DFT results

NaTl2SnCl5 in Cmc21
functional: r2SCAN+rVV10
principal EFG component Vzz at the Na site: -0.77 ×10²¹ V/m²
ηQ(Na): 0.77
magnitude of the Na quadrupole coupling constant: 1.94 MHz
position of the highest-frequency peak in the sodium NQR spectrum: 1.06 MHz
principal EFG component Vzz at the Sn site: 6.65 ×10²¹ V/m²
ηQ(Sn): 0.27

AgIn(HPO4)2 in P21/c
functional: r2SCAN
principal EFG component Vzz at the Ag site: 9.24 ×10²¹ V/m²
ηQ(Ag): 0.83
principal EFG component Vzz at the In site: -2.45 ×10²¹ V/m²
ηQ(In): 0.32
magnitude of the In quadrupole coupling constant: 45.7 MHz
position of the highest-frequency peak in the indium NQR spectrum: 7.56 MHz

Sc₂MgS in R3m
functional: r2SCAN
principal EFG component Vzz at the Mg site: -1.71 ×10²¹ V/m²
ηQ(Mg): 0.00
magnitude of the Mg quadrupole coupling constant: 8.24 MHz
position of the highest-frequency peak in the magnesium NQR spectrum: 2.47 MHz
principal EFG component Vzz at the S site: 1.14 ×10²¹ V/m²
ηQ(S): 0.00

CsGdSeS in P63mc
functional: r2SCAN+rVV10
principal EFG component Vzz at the Cs site: -16.2 ×10²¹ V/m²
ηQ(Cs): 0.00
magnitude of the Cs quadrupole coupling constant: 1.34 MHz
position of the highest-frequency peak in the cesium NQR spectrum: 0.287 MHz
principal EFG component Vzz at the Gd site: 4.67 ×10²¹ V/m²
ηQ(Gd): 0.01

C₁₀H₁₀BrClN₂OS in P1̄
functional: r2SCAN+rVV10
principal EFG component Vzz at the Cl site: 33.8 ×10²¹ V/m²
ηQ(Cl): 0.00
magnitude of the Cl quadrupole coupling constant: 66.7 MHz
position of the highest-frequency peak in the chlorine NQR spectrum: 33.4 MHz

SrSO₄ in Pnma
functional: r2SCAN
principal EFG component Vzz at the Sr site: 2.38 ×10²¹ V/m²
ηQ(Sr): 0.08
magnitude of the Sr quadrupole coupling constant: 17.5 MHz
position of the highest-frequency peak in the strontium NQR spectrum: 2.92 MHz
principal EFG component Vzz at the S site: 1.53 ×10²¹ V/m²
ηQ(S): 0.96
measured: field gradient asymmetry 0.7 (for Sr, by solid-state NMR, on a powder), quadrupole coupling 28.3 MHz (for Sr, for ⁸⁷Sr, by solid-state NMR, on a powder), field gradient asymmetry 0.84 (for S, give or take 0.1, by solid-state NMR)

ZnNi₂F₆ in P4₂/mnm
functional: r2SCAN+U
principal EFG component Vzz at the Zn site: 1.91 ×10²¹ V/m²
ηQ(Zn): 0.19
magnitude of the Zn quadrupole coupling constant: 5.65 MHz
position of the highest-frequency peak in the zinc NQR spectrum: 1.68 MHz
principal EFG component Vzz at the Ni site: -0.97 ×10²¹ V/m²
ηQ(Ni): 0.13

vacancy-ordered double perovskite Cs₂PtBr₆ in Fm3̄m
functional: r2SCAN+rVV10
principal EFG component Vzz at the Cs site: 0.00 ×10²¹ V/m²
principal EFG component Vzz at the Pt site: 0.00 ×10²¹ V/m²
principal EFG component Vzz at the Br site: 56.9 ×10²¹ V/m²
ηQ(Br): 0.00
magnitude of the Br quadrupole coupling constant: 425 MHz
position of the highest-frequency peak in the bromine NQR spectrum: 212 MHz

La₈ZnIn₂ in C2/m
functional: r2SCAN
principal EFG component Vzz at the Zn site: -0.96 ×10²¹ V/m²
ηQ(Zn): 0.62
magnitude of the Zn quadrupole coupling constant: 2.85 MHz
position of the highest-frequency peak in the zinc NQR spectrum: 0.802 MHz
principal EFG component Vzz at the In site: -5.73 ×10²¹ V/m²
ηQ(In): 0.68

Rb2Na2OsO6 in C2/m
functional: r2SCAN
principal EFG component Vzz at the Rb site: -8.75 ×10²¹ V/m²
ηQ(Rb): 0.40
magnitude of the Rb quadrupole coupling constant: 28.2 MHz
position of the highest-frequency peak in the rubidium NQR spectrum: 14.5 MHz
principal EFG component Vzz at the Na site: 1.02 ×10²¹ V/m²
ηQ(Na): 0.06

Ca₂Rh₂In₃Sn in Cm
functional: r2SCAN
principal EFG component Vzz at the Sn site: 13.2 ×10²¹ V/m²
ηQ(Sn): 0.23

C₁₀H₁₂BrNO₂ in P2₁
functional: r2SCAN+rVV10
principal EFG component Vzz at the N site: -6.77 ×10²¹ V/m²
ηQ(N): 0.45
magnitude of the N quadrupole coupling constant: 3.34 MHz
position of the highest-frequency peak in the nitrogen NQR spectrum: 2.89 MHz
principal EFG component Vzz at the Br site: 74.3 ×10²¹ V/m²
ηQ(Br): 0.08

Li₄SrCaSi₂O₈ in Pbcm
functional: r2SCAN
principal EFG component Vzz at the Sr site: 5.64 ×10²¹ V/m²
ηQ(Sr): 0.41
magnitude of the Sr quadrupole coupling constant: 41.6 MHz
position of the highest-frequency peak in the strontium NQR spectrum: 6.84 MHz
principal EFG component Vzz at the Ca site: -3.03 ×10²¹ V/m²
ηQ(Ca): 0.23

SnGeS₂ in Pmn2₁
functional: r2SCAN+rVV10
principal EFG component Vzz at the Sn site: -14.0 ×10²¹ V/m²
ηQ(Sn): 0.36
principal EFG component Vzz at the Ge site: -8.57 ×10²¹ V/m²
ηQ(Ge): 0.20
magnitude of the Ge quadrupole coupling constant: 40.6 MHz
position of the highest-frequency peak in the germanium NQR spectrum: 6.75 MHz

LiLuP₄O₁₂ in C2/c
functional: r2SCAN
principal EFG component Vzz at the Li site: -0.185 ×10²¹ V/m²
ηQ(Li): 0.32
magnitude of the Li quadrupole coupling constant: 0.179 MHz
position of the highest-frequency peak in the lithium NQR spectrum: 0.091 MHz
principal EFG component Vzz at the Lu site: 9.10 ×10²¹ V/m²
ηQ(Lu): 0.74

NaBiCuBr₅ in C2/c
functional: r2SCAN+rVV10
principal EFG component Vzz at the Na site: 0.79 ×10²¹ V/m²
ηQ(Na): 0.91
magnitude of the Na quadrupole coupling constant: 1.98 MHz
position of the highest-frequency peak in the sodium NQR spectrum: 1.12 MHz
principal EFG component Vzz at the Bi site: 15.7 ×10²¹ V/m²
ηQ(Bi): 0.37

Ti₃O₅F in P1̄
functional: r2SCAN+U
principal EFG component Vzz at the F site: -6.91 ×10²¹ V/m²
ηQ(F): 0.49

Mg₂Rh₂In₃ in C2/m
functional: r2SCAN
principal EFG component Vzz at the Mg site: -1.63 ×10²¹ V/m²
ηQ(Mg): 0.20
magnitude of the Mg quadrupole coupling constant: 7.85 MHz
position of the highest-frequency peak in the magnesium NQR spectrum: 2.34 MHz
principal EFG component Vzz at the Rh site: -6.63 ×10²¹ V/m²
ηQ(Rh): 0.06

grossite (CaAl₄O₇)
functional: r2SCAN
principal EFG component Vzz at the Ca site: 3.41 ×10²¹ V/m²
ηQ(Ca): 0.95
magnitude of the Ca quadrupole coupling constant: 3.36 MHz
position of the highest-frequency peak in the calcium NQR spectrum: 0.651 MHz

Ba₂Co₂Ge₂C in P1̄
functional: r2SCAN
principal EFG component Vzz at the Ba site: -5.95 ×10²¹ V/m²
ηQ(Ba): 0.90
magnitude of the Ba quadrupole coupling constant: 34.0 MHz
position of the highest-frequency peak in the barium NQR spectrum: 19.2 MHz
principal EFG component Vzz at the Co site: 4.94 ×10²¹ V/m²
ηQ(Co): 0.32

CaV₂B₆ in Immm
functional: r2SCAN
principal EFG component Vzz at the Ca site: -1.69 ×10²¹ V/m²
ηQ(Ca): 0.18
magnitude of the Ca quadrupole coupling constant: 1.66 MHz
position of the highest-frequency peak in the calcium NQR spectrum: 0.355 MHz
principal EFG component Vzz at the V site: 1.63 ×10²¹ V/m²
ηQ(V): 0.86

Sr₂In₅Al₃ in P4̄m2
functional: r2SCAN
principal EFG component Vzz at the Sr site: 1.57 ×10²¹ V/m²
ηQ(Sr): 0.17
magnitude of the Sr quadrupole coupling constant: 11.6 MHz
position of the highest-frequency peak in the strontium NQR spectrum: 1.92 MHz

Sr₄CaAl₉ in R3̄m
functional: r2SCAN
principal EFG component Vzz at the Ca site: 0.25 ×10²¹ V/m²
ηQ(Ca): 0.00
magnitude of the Ca quadrupole coupling constant: 0.249 MHz
position of the highest-frequency peak in the calcium NQR spectrum: 0.053 MHz

Ti₂CrGe₂ in P4/mbm
functional: r2SCAN
principal EFG component Vzz at the Ti site: 1.69 ×10²¹ V/m²
ηQ(Ti): 0.11
magnitude of the Ti quadrupole coupling constant: 10.1 MHz
position of the highest-frequency peak in the titanium NQR spectrum: 2.16 MHz
principal EFG component Vzz at the Cr site: -1.46 ×10²¹ V/m²
ηQ(Cr): 0.00